Computed values

MnTl₂RbS₄ (I4̄2m) / HSE06 / theoretical band gap: 0.00 eV
Sn₃O₂F₂ (Pnma) / HSE06 / theoretical band gap: 2.94 eV
HfTl₂I₄Br₂ (C2/m) / HSE06 / theoretical band gap: 2.95 eV
Ni₂Ru₃Y (P6/mmm), with the lattice vectors of YFe₃Ni₂ / r²SCAN / theoretical band gap: 0.00 eV
BeMgZn2S4 (P-42m) / DD-r2SCANH / theoretical band gap: 4.87 eV
Ni2PdGe (P4/mmm) / HSE06 / theoretical band gap: 0.00 eV
wurtzite-kesterite ZnAg₂SiS₄ / HSE06 with spin-orbit coupling / theoretical band gap: 2.95 eV [experiment: optical gap 3.28 eV (at an unstated temperature, by diffuse reflectance spectroscopy)]
Al₂Pd₃Sc₃ (P6₃/mcm) / r²SCAN / theoretical band gap: 0.00 eV
C15 Co₂Zr, +1.6% strain along [001], no Poisson relaxation / HSE06 / theoretical band gap: 0.00 eV
Y4Ge3 (I-43d) / r2SCAN+rVV10 / theoretical band gap: 0.00 eV
Na₂BrI (P4/mmm) / HSE06 / theoretical band gap: 4.86 eV
Cd₃SbBr₃ (Pm3̄m), -2.4% (111) biaxial strain / r²SCAN / theoretical band gap: 0.00 eV
Ti3MoPt (Cmcm), (110) surface, 8.5 Å film / HSE06 / theoretical band gap: 0.00 eV
CuAgSrSi₂ (F222) / r²SCAN / theoretical band gap: 0.00 eV
orthorhombic Mo₃Fe₂O₁₂ / r2SCAN+U / theoretical band gap: 2.95 eV
Ga₂Se₃ (I4₁md), +1.2% (001) biaxial strain / HSE06 / theoretical band gap: 2.75 eV [experiment: unstrained Ga2Se3 (phase not stated): band gap 1.9 eV]